- RbV2IO8 (C2/m, monoclinic): r2SCAN meta-GGA energy above hull 78 meV/atom, cohesive energy 4.64 eV/atom, density 3.51 g/cm³, formation energy with spin-orbit coupling -1.790 eV/atom
- Ba2NiAgN (P4/mmm, tetragonal): r2SCAN meta-GGA reflectance (450 nm) 42 %, reflectance (550 nm) 43 %, reflectance (633 nm) 41 %, reflectance (650 nm) 41 %
- PdF2-type nickel fluoride: r2SCAN+U elastic constant (C11) 212 GPa, elastic constant (C12) 103 GPa, elastic constant (C44) 67.5 GPa
- α-Al2O3 (R-3c), Cl on O's site next to interstitial O: PBE0 (remark: Cl_O–O_i(+5) can rearrange into a lower defect; Cl_O–O_i(+5) has rearranged away from the named sites; Cl_O–O_i(+5) may not be converged) transition level above valence band (+5/+2) 0.43 eV
- TiMo3Se4Te4 (P3m1, trigonal), Bi on the Se site (Bi_Se) (site 2 of 4), substitution level 1/12: r2SCAN+rVV10 substitution energy 1.8 eV
- NaI (110) [Fm-3m]/Ca2SnO4 (010) [Pbam] interface, fit 2: r2SCAN+rVV10 with HSE06 band edges valence offset (film less substrate) 1.40 eV, conduction offset (film less substrate) 1.40 eV
- LaAgOS (lanthanum silver oxysulfide) (P4/nmm, tetragonal), La vacancy (V_La), in the growth limit that most favours this defect: r2SCAN with HSE06 band edges (remark: The perfect crystal gains by a distortion that a defect or a carrier set off in another calculation, so it is probably unstable at 0 K, and these numbers are for the undistorted form) formation energy with Fermi level in mid gap 2.97 eV
- Sc3Cu11 (Immm): r2SCAN meta-GGA volume 14 Å³/atom
- Cu2AsSe3 (Fdd2, orthorhombic): HSE06 hybrid DFT calculated band gap 0.0 eV
- NiIrCu2 (C2/m, monoclinic): r2SCAN meta-GGA formation energy 0.1 eV/atom
- AgZnGaSe3 (Cm, monoclinic): r2SCAN meta-GGA density 5.49 g/cm³, energy above competing phases 21 meV/atom, cohesive energy 3.08 eV/atom
- GaAlSb2 (R3m, rhombohedral): HSE06+D3 magnetic moment 0.0 μB/atom
- CaNiRh2C (P4/mmm, tetragonal): r2SCAN meta-GGA width of hyperbolic range 0.00 eV, mean interband ε2 from 800 to 2500 nm 34
- MnAlF5 (Cmcm): r2SCAN+U volume 12 Å³/atom [experimental value: volume = 12.03 Å³/atom (diffraction)]
- Pd(NO3)2 (palladium nitrate) (P2_1/c, monoclinic), O vacancy (V_O), on the 4e position, fractional coordinates 0.33, 0.19, 0.96: r2SCAN+rVV10 with HSE06 band edges zero phonon line (hole capture at charge -1) 2.87 eV, relaxation energy (hole capture at charge -1) 0.27 eV, mean phonon energy (hole capture at charge -1) 78 meV, lower bound on the Huang Rhys factor (hole capture at charge -1) 3.5, classical barrier to nonradiative capture (hole capture at charge -1) 6.23 eV, emission peak if radiative (hole capture at charge -1) 2.60 eV
- Cd2HgZnS3Se (Pm, monoclinic): HSE06 hybrid DFT volume 25 Å³/atom
- Ti2ZrNi (P4/mmm, tetragonal), in the unit cell of Ti2NbNi: HISS (remark: doubtful: it relaxed to a cell whose proportions differ from the given one's by over 8%) calculated band gap 0.0 eV
- TaCoTe5 (Cmcm): r2SCAN+rVV10 lattice constant a 3.636 Å, lattice constant b 13.13 Å, lattice constant c 15.27 Å, density 7.997 g/cm³, mean distance to the nearest neighbour 2.600 Å
- KSnAsS5 (Pbam, orthorhombic): r2SCAN+rVV10 band centre from the valence band top (filled shells, As 4s) -9.96 eV, electrons per atom (filled shells, As 4p) 2.8, electrons per atom (filled shells, S 3p) 4.5, band centre from the valence band top (filled shells, S 3p) -2.29 eV
- C8H8BF2LiN2O4 (P2_1/m, monoclinic), holes: r2SCAN + SOC (remark: The holes are so heavy that they may hop rather than move in bands, which the calculation assumes) highest power factor over relaxation time (300 K) 2.4 ×10¹⁰ W/(m K² s), highest power factor over relaxation time (600 K) 1.4 ×10¹⁰ W/(m K² s), highest power factor over relaxation time (900 K) 1.0 ×10¹⁰ W/(m K² s)
- Cs2Sc2USe6 (C2/m): r2SCAN+rVV10 energy above hull 0.0 meV/atom, cohesive energy 4.73 eV/atom, density 5.01 g/cm³, formation energy with spin-orbit coupling -1.799 eV/atom
- Ce3AlS6 (Cmc2_1, orthorhombic): r2SCAN meta-GGA field gradient Vzz (Al) -0.65 ×10²¹ V/m², field gradient's asymmetry (Al) 0.56, quadrupole coupling size (Al) 2.30 MHz, highest NQR line (Al) 0.654 MHz
- BP (110) covered by Gd: r2SCAN meta-GGA interface energy -2.07 J/m²
- CaIrGaSn (Cmc2_1, orthorhombic): r2SCAN meta-GGA quadrupole coupling size (Ga) 37.1 MHz, highest NQR line (Ga) 18.6 MHz, field gradient Vzz (Sn) 12.6 ×10²¹ V/m², field gradient's asymmetry (Sn) 0.13
- Ag6SnTe4 (Fmm2, orthorhombic): r2SCAN+rVV10 states at the Fermi level per eV per atom of its element (Ag 4d) 0.002, states at the Fermi level per eV per atom of its element (Sn 5s) 0.004, states at the Fermi level per eV per atom of its element (Sn 5p) 0.004, states at the Fermi level per eV per atom of its element (Te 5s) 0.001, states at the Fermi level per eV per atom of its element (Te 5p) 0.011
- Sr3Ti2SnO9 (P-3m1, trigonal): DFT (PBEsol) lowest optical phonon at the zone centre (negative if imaginary) -30.56 cm⁻¹, mean electronic relative permittivity 5.342, long-wavelength refractive index (mean over directions) 2.311, birefringence (extraordinary less ordinary index) -0.025
- C18H12F4MnN2O6 (P-1, triclinic): r2SCAN+rVV10 nearest neighbours (Mn–O) 2.17 Å
- Au4Pb4Bi3Sb (P-43m, cubic): r2SCAN meta-GGA volume 28 Å³/atom
- Nb8V (I4/mmm, tetragonal): r2SCAN meta-GGA shear modulus 25 GPa, Young's modulus 70 GPa
- Pb2CaMoO6 (C2/m, monoclinic): HSE06 hybrid DFT lowest optical phonon at the zone centre (negative if imaginary) -50.56 cm⁻¹
- ZnTiO3 (R-3c): r2SCAN meta-GGA bulk modulus 220 GPa
- Ga(NO2)(NO3)4 (I-4, tetragonal): DD-RSH-CAM with spin-orbit coupling calculated excess of the least direct gap over the band gap by DD-RSH-CAM 0.02 eV